* triclinic CsH₃P₂O₆ [P-1]: r²SCAN electric field gradient V_zz at Cs 1.25 ×10²¹ V/m², EFG asymmetry parameter η at the Cs site 0.89, absolute value of the nuclear quadrupole coupling constant of cesium 0.103 MHz, maximum cesium nuclear quadrupole resonance (NQR) frequency 0.020 MHz
* trigonal Li₂HfF₆ [P-31m]: r²SCAN (remark: without LO-TO splitting) highest phonon wavenumber at q = 0 (without LO–TO splitting) 591 cm-1
* tetragonal AgMn₂GaSe₄ [I-42m]: GGA-PBEsol (remark: not the ground state) average volume per atom 24.3 A^3/atom
* C7H18N2 [Cmc21]: r²SCAN+rVV10 shifted to the HSE06 gap zero-frequency electronic refractive index 1.60, electronic part of the relative permittivity (ε_el) 2.54, refractive index n (λ = 589 nm) 1.61, Δn(λ → ∞) 0.012, optical anisotropy Δn (589 nm) 0.013, Abbe number (ν_d) 65
* triclinic C₆H₃N₂SBr [P-1], S-site vacancy, in equilibrium with the phases into which the crystal would decompose: r²SCAN+rVV10 with HSE06 band edges defect formation energy at mid-gap 2.61 eV
* tetragonal LaCo₂Al₂B [P4/mmm]: r²SCAN (remark: without LO-TO splitting) highest phonon wavenumber at q = 0 (without LO–TO splitting) 539 cm-1
* triclinic HgC₃NH₄Br₂ [P-1]: r²SCAN+rVV10 E_hull 213 meV per atom, cohesive energy E_c 3.93 eV/atom, calculated density 4.20 g/cm³, formation energy E_f calculated with spin–orbit coupling (SOC) -0.202 eV/atom
* rhombohedral GeP₂Se₆ [R3]: HSE06+SOC intrinsic σ/τ along the a axis at 600 K 0.00060 ×10¹⁸ per Ω m s, intrinsic σ/τ along the a axis at 900 K 0.026 ×10¹⁸ per Ω m s, ratio of c-axis electrical conductivity to relaxation time at 600 K without doping 0.00037 ×10¹⁸ per Ω m s, ratio of c-axis electrical conductivity to relaxation time at 900 K without doping 0.016 ×10¹⁸ per Ω m s
* cubic ZnIn₂Se₄ [Fd-3m]: r²SCAN average volume per atom 24.9 A^3/atom [experimental value: ZnIn2Se4 (I-4): volume 26.60 Å³/atom (diffraction)]
* triclinic CuC₆O₄N₈H₄ [P-1]: HSE largest unsigned sphere-projected magnetic moment among copper sites 0.75 Bohr magnetons
* rhombohedral Na₂HfSeO₆ [R-3], on the lattice of Na2HfTeO6: HSE average nearest-neighbor distance ⟨d_NN⟩ 1.997 Å, average Se-site bond length (6 nearest neighbors) 1.811 Å
* YFeNi2 [R-3m]: r²SCAN magnetization M 0.82 μ_B/atom
* ZrSeS/W₀.₅Mo₀.₅Se₂ van der Waals heterostructure: r²SCAN+rVV10 with HSE06 band edges (remark: this method failed a lab check: barrier for holes) VBO (W0.5Mo0.5Se2 relative to ZrSeS) 0.754 eV
* rhombohedral La₂BiSb [R-3m]: HSE calculated E_g^SOC 0.00 eV
* tetragonal SrAl₁₂ [I4/mmm]: r²SCAN single-crystal elastic constant C11 131 GPa, single-crystal elastic constant C12 37.9 GPa, single-crystal elastic constant C13 53.1 GPa, single-crystal elastic constant C33 114 GPa, single-crystal elastic constant C44 33.2 GPa, single-crystal elastic constant C66 21.9 GPa
* Zr2RhAl [Amm2]: r²SCAN reflectivity at 450 nm 52 %, reflectivity at 550 nm 56 %, reflectivity at 633 nm 62 %, reflectivity at 650 nm 62 %
* monoclinic CuMgInTe₃(010) [Cm]: r²SCAN+rVV10 γ_surf 0.46 J m⁻²
* triclinic ordered GaP₀.₆₂₅As₀.₃₇₅ [P1], substitutional Ge impurity at the As site (site 3 of 3), 1 in 6: BEEF-vdW calculated maximum bandgap in the neighbourhood of the Fermi energy 0.874 eV, calculated E_LUMO − E_HOMO 0.000 eV
* CaZn2 [Imma]: OFR2 elastic stiffness c33 77.2 GPa, elastic stiffness c44 25.6 GPa, elastic stiffness c66 19.2 GPa
* tetragonal LaCo₄Ge₆ [I-42m]: r²SCAN reflectivity at 450 nm 51 %, reflectivity at 550 nm 52 %, reflectivity at 633 nm 53 %, reflectivity at 650 nm 53 %
* tetragonal SmCuSb₂ [P4/nmm]: r²SCAN average volume per atom 23.5 A^3/atom
* orthorhombic GeN [Pnnm]: MACE-MPA-0 (machine-learned potential) average volume per atom 15.5 A^3/atom
* orthorhombic SrPd₂AsP₃ [Imm2], +0.8% biaxial strain in the (010) plane: r²SCAN first-shell As bond distance (max.) 2.527 Å, relative change in the (010) interplanar spacing -0.569 %
* orthorhombic Sm₂PdO₄ [Cmce]: r²SCAN average volume per atom 13.9 A^3/atom
* Ca2FeVO6 [P21/c]: r²SCAN+U mean atoms-in-molecules (AIM) basin volume for Ca 11.1 Å³, mean atoms-in-molecules (AIM) basin volume for Fe 7.3 Å³, mean atoms-in-molecules (AIM) basin volume for V 6.1 Å³, mean atoms-in-molecules (AIM) basin volume for O 12.2 Å³
* ZnTi(SO4)3 [R3c], holes: r²SCAN+SOC (remark: The holes are so heavy that they may hop rather than move in bands, which the calculation assumes) Seebeck coefficient S at T = 300 K and doping concentration 1e+18 cm⁻³ 817 uV/K, Seebeck coefficient S at T = 300 K and doping concentration 1e+19 cm⁻³ 619 uV/K, Seebeck coefficient S at T = 300 K and doping concentration 1e+20 cm⁻³ 420 uV/K, Seebeck coefficient S at T = 300 K and doping concentration 1e+21 cm⁻³ 219 uV/K
* cubic Sr₂AlNbO₆ [Fm-3m], substitutional Be impurity at the Al site, 1 in 4: HSE (remark: doubtful) total spin magnetic moment of the cell 0.500 Bohr magnetons, max. atomic spin moment m_s 0.065 Bohr magnetons
* Sc2Mn3Si5 [Ibam]: r²SCAN ΔH_f -0.51 eV/atom
* tetragonal TiRu₄Sn₃ [I4/mmm]: r²SCAN unscreened Drude plasma energy 2.53 eV, lowest unscreened intraband plasma energy over electric-field directions 1.89 eV, lowest plasmon excitation energy 19.65 eV, percentage of solar radiation absorbed by an opaque slab 50 %, visible transmittance T_vis at a film thickness of 10 nm 18 %, hyperbolic bandwidth 0.00 eV
* orthorhombic Na₂CuMgCl₅ [Cmc2₁]: r²SCAN shifted to the HSE06 gap zero-frequency electronic refractive index 1.69, electronic part of the relative permittivity (ε_el) 2.87, refractive index n (λ = 589 nm) 1.72, Δn(λ → ∞) 0.004, optical anisotropy Δn (589 nm) 0.005, Abbe number (ν_d) 44
* phenakite-type Li₂MoO₄: B3LYP average volume per atom 13.8 A^3/atom [experimental value: volume 13.49 Å³/atom (150 K, diffraction)]
* orthorhombic TiNb₅Rh₆ [Immm]: r²SCAN electric field gradient V_zz at Ti -1.70 ×10²¹ V/m², EFG asymmetry parameter η at the Ti site 0.48, absolute value of the nuclear quadrupole coupling constant of titanium 10.2 MHz, maximum titanium nuclear quadrupole resonance (NQR) frequency 2.13 MHz